{"compound": "gamma-silicon nitride", "space_group": "Fd-3m", "expt.": "formation enthalpy = -776 kJ/mol (powder, oxide melt drop solution calorimetry)", "method": "AM05", "ΔH_f [eV atom⁻¹]": -1.06}